DFT results

When SrYPt2P2 (P-3m1) is calculated with r²SCAN, the elastic stiffness C11 is 222 GPa, the elastic stiffness C12 is 127 GPa, the elastic stiffness C13 is 53.1 GPa, the elastic stiffness C33 is 144 GPa, the elastic stiffness C44 is 42.2 GPa and the elastic stiffness C14 is 4.0 GPa.

We ran HSE06 on Sr3As2 (P-3m1) and found that its theoretical electronic band gap is 1.26 eV.

When Mo3GeSi5 (I4mm) is calculated with SevenNet-l3i5 (machine-learned potential) (remark: without LO-TO splitting), the maximum zone-center phonon frequency (no LO-TO splitting) is 472 cm^-1.

When LaNi2As2 (I4/mmm) is calculated with r²SCAN, the cell volume per atom is 17.4 Å3/atom.

When the point defect F_{S} in CaCuSF (P4/nmm) (at the chemical potential limit most favorable to the defect) is calculated with r2SCAN with HSE06 band edges (remark: further charges may be stable), the E_form at the VBM (q = +1) is 1.25 eV, the E_form at the VBM (q = 0) is 2.68 eV and the E_form at the VBM (q = -1) is 3.95 eV.

When Ba4Hg3Ga (Pmm2) is calculated with HSE06, the near-Fermi-level density of states (DOS, window half-width ≈ 0.4 eV) is 0.773 states/eV per atom.

Experiment gives Na2UO4 (Pccn) a volume of 14.49 Å³/atom (diffraction). We ran r2SCAN+rVV10 on Na2UO4 (P4/mmm) and found that its cell volume per atom is 16.9 Å3/atom.

We ran r2SCAN+SOC on Pd3Mg (R-3m) and found that its cell volume per atom is 15.2 Å3/atom.

We ran r²SCAN on a (11-20) film of LaZrPd2Sb2 (about 9 Å thick (on the ordered crystal's own axes), with Ce for the outermost La) and found that its near-Fermi-level density of states (DOS, window half-width ≈ 0.2 eV) is 0.398 states/eV per atom, its degree of spin polarisation around E_F is 64.08 % and its largest on-site spin moment is 1.233 μB.

We ran r2SCAN+rVV10 on BiZr2Se6 (C2/m) and found that its reflectance at 450 nm is 37 %, its reflectance at 550 nm is 37 %, its reflectance at 633 nm is 40 % and its reflectance at 650 nm is 39 %.

When BiIn2TaO8 (Cmmm) is calculated with r²SCAN (remark: without LO-TO splitting), the maximum zone-center phonon frequency (no LO-TO splitting) is 790 cm^-1.

We ran r²SCAN on Rb2OsF8 (Imm2) and found that its ⟨V_Bader⟩(Rb) is 26.5 Å3, its ⟨V_Bader⟩(Os) is 9.1 Å3 and its ⟨V_Bader⟩(F) is 14.6 Å3.

We ran r2SCAN+U on Mg2FeTaO6 (R3) and found that its m_n* parallel to the (001) plane is 29 m_0.

We ran r2SCAN+rVV10 on Ta2CSe2 (R-3m) and found that its theoretical electronic band gap is 0.00 eV.

When YAg2F6 (C2/m) is calculated with r²SCAN, the avg. Bader charge (Ag) is 1.06 e, the avg. Bader charge (Y) is 2.42 e and the avg. Bader charge (F) is -0.76 e.

We ran r²SCAN on the (100) face of ordered Ba0.25Sr0.75TiO3 (I4mm) (Ti4O8-terminated, with BaSr3O4 beneath, from the bulk band edges) and found that its surface electron affinity (EA) is 4.30 eV.

We ran HSE06 on the (10-10) face of AgIn (P6/mmm) (18.1 Å thick film) and found that its theoretical electronic band gap is 0.00 eV.

When Fe2Pt (Immm) is calculated with r²SCAN, the (ρλ)_max (worst transport axis) is 11.1 ×10⁻¹⁶ Ω m² and the degree of transport spin polarisation is 55 %.

When CaMg2Zn6 (Immm) is calculated with r²SCAN, the plasma energy is 5.66 eV, the root mean square (RMS) electron velocity on the Fermi surface is 8.64 ×10⁵ m/s, the ρλ is 14.6 ×10⁻¹⁶ Ω m², the ħω_p,min is 5.34 eV, the largest principal value of ω_p is 6.19 eV and the ρ_0λ along the best axis is 13.6 ×10⁻¹⁶ Ω m².

When Mg2IrIn (I-4m2) is calculated with r²SCAN, the theoretical SOC-corrected band gap is 0.00 eV.

We ran r²SCAN on GdBiTe3 (R3m) and found that its sliding barrier ΔE_slide is 1.65 meV/Å² and its sliding barrier ΔE_slide (larger value if there are two inequivalent gaps) is 1.65 meV/Å².

We ran optB88-vdW on the (110) face of MgTi4Rh5 (P4/mmm) (4.4 Å thick film) and found that its vacuum work function is 4.03 eV.

When holes in Ba3Sc2O5Se (P4/mmm) is calculated with r2SCAN with spin–orbit coupling, the maximum power factor divided by relaxation time at 300 K with a Seebeck coefficient magnitude of at least 100 μV/K is 4.4 ×10¹⁰ W/(m K² s).

We ran HSE06 on TiBr3 (P-1) and found that its maximum absolute site-projected moment within Ti spheres is 0.87 μB.

We ran r²SCAN on Eu3Pt7B2 (R-3m) and found that its μ_0M_s is 1.19 T and its DOS spin polarization at E_F is 64 %.

When CaYIrO6 (P-31c) is calculated with HSE06, the maximum absolute site-projected moment within Ir spheres is 0.80 μB and the maximum absolute site-projected moment within O spheres is 0.12 μB.

We ran r²SCAN on Zr2Ag3Al2 (Cmmm) and found that its elastic shear modulus is 41.8 GPa, its modulus of elasticity is 111 GPa, its lateral contraction ratio ν is 0.32, its calculated density is 7.21 g cm⁻³, its hydrostatic bulk modulus is 103 GPa and its universal anisotropy is 1.9.

We ran r²SCAN on NiIr2Zn (C2/m) and found that its width of the photon-energy range with hyperbolic dispersion is 0.00 eV and its ⟨ε_2^inter⟩ (800–2500 nm) is 58.

We ran r²SCAN on NiV2S4 (C2/m) and found that its bulk modulus K is 81 GPa.

We ran r2SCAN+rVV10 on Pnma MoO3(100) on P-3m1 CaMg2As2(0001) and found that its work per unit area to separate the interface into two free surfaces is 1.21 J/m², its shortest film–substrate distance is 1.96 Å and its interfacial dipole shift is 3.09 eV.

When CsCr5Se8 (C2/m) (temp. 300 K) is calculated with r²SCAN, the median group velocity of heat-carrying phonons along the direction of highest thermal conductivity is 1.6 km s⁻¹ and the median phonon lifetime (heat-carrying modes, κ_max direction) is 8.7 ps.

We ran r²SCAN on Sr2SmSbO6 (P2_1/c) and found that its bulk/shear modulus ratio is 1.96, its compressional wave velocity is 6.16 km s⁻¹, its S-wave velocity V_S is 3.39 km s⁻¹, its average sound velocity is 3.78 km s⁻¹, its T_Debye is 462 K and its κ_L,min is 1.2 W/(m·K).